GW (G0W0@HSE06) gives Ba2AsH (space group P4/nmm, tetragonal) a theoretical energy band gap of 1.59 eV.

HSE06 hybrid DFT predicts that La2Tc3O9 (space group Pmma, orthorhombic) has a theoretical energy band gap of 2.52 eV.

HSE06 hybrid DFT predicts that Fe3Co4Sn2 (space group P-3m1, trigonal) has a theoretical energy band gap of 0.00 eV.

HSE06 hybrid DFT gives KNa2CuO2 (space group I4mm, tetragonal) a theoretical energy band gap of 3.28 eV.

In experiments on Sr3Ir2O7 (I4/mmm), the band gap is 0.1 eV (single crystal, 10 K, rough extrapolation of the optical conductivity onset). HSE06 hybrid DFT gives Sr3Ir2O7 (space group I4/mmm) a theoretical energy band gap of 0.00 eV.

r2SCAN meta-GGA gives YPt5Al (space group P4/mmm, tetragonal) a theoretical energy band gap of 0.00 eV.

Experimentally, MgGeO3 (Pbca) has an optical gap of 5.68 eV (polycrystal, 295 K, diffuse reflectance). an optimally tuned hybrid with spin-orbit coupling predicts that ilmenite-type MgGeO3 (space group R-3) has a theoretical energy band gap of 6.74 eV.

HSEsol predicts that LiCuGe2Te3 (space group Cm) has a theoretical energy band gap of 1.20 eV.

DSH gives C5H3BrN2Se2 (space group P1, triclinic) (at 4 GPa) a theoretical energy band gap of 3.60 eV.

HISS gives the (101) surface of Ga2SnBi2 (space group I4/mmm) (7.5 Å film) a theoretical energy band gap of 0.00 eV.

When HfSiS (P4/nmm) is measured, the band gap is 0 eV (PbFCl-type tetragonal, metallic, no gap). optB86b-vdW gives HfSiS (space group P4/nmm) a theoretical energy band gap of 0.00 eV.

GW (G0W0@r²SCAN) predicts that ZrS2O6 (space group P-3m1, trigonal) (on the lattice of ZrSe2O6) has a theoretical energy band gap of 5.32 eV.

As measured, ZnTe (F-43m) has a band gap of 2.3 eV (300 K). HSE06 hybrid DFT predicts that zinc-blende ZnTe (on the r2SCAN+rVV10 structure) has a theoretical energy band gap of 2.32 eV.

HSE06 hybrid DFT predicts that Tl2TeAt4 (space group I4/mmm) has a theoretical energy band gap of 1.40 eV.

r2SCAN meta-GGA gives Zr2Zn (space group I4/mmm, tetragonal) a theoretical energy band gap of 0.00 eV.

DFT (PBEsol) predicts that Pd6Ga8Al(10-11) surface (space group R-3, rhombohedral) (11.7 Å film) has a theoretical energy band gap of 0.00 eV.